| compound | symmetry | system | measured | functional | remark | result |
|---|---|---|---|---|---|---|
| Ba2BiScO5 | Cmc21 | holes | - | HSE06 with spin–orbit coupling | The holes are so heavy that they may hop rather than move in bands, which the calculation assumes | Seebeck coefficient at 300 K (doping 1e+18 per cm³) 756 μV/K; Seebeck coefficient at 300 K (doping 1e+19 per cm³) 558 μV/K; Seebeck coefficient at 300 K (doping 1e+20 per cm³) 360 μV/K; Seebeck coefficient at 300 K (doping 1e+21 per cm³) 169 μV/K |
| La9Ga4 | I4/m | - | - | r2SCAN | - | states at the Fermi level per eV per atom of its element (La 5d) 0.91; states at the Fermi level per eV per atom of its element (La 4f) 0.11; states at the Fermi level per eV per atom of its element (Ga 4s) 0.024; states at the Fermi level per eV per atom of its element (Ga 4p) 0.29 |
| SrB2O4 | Pbcn | - | refractive index 1.66 (powder, at 589 nm, greatest principal value, grain immersion) | r2SCAN | - | electronic permittivity 2.64; ionic permittivity 3.70; refractive index 1.63; birefringence 0.134; reflectance below the gap 0.057; electronic polarisability 7.26 Å³ per formula unit |
| Mn4O7 | P-1 | - | - | HSE06, on the structure from r2SCAN | - | electronic permittivity 6.47 |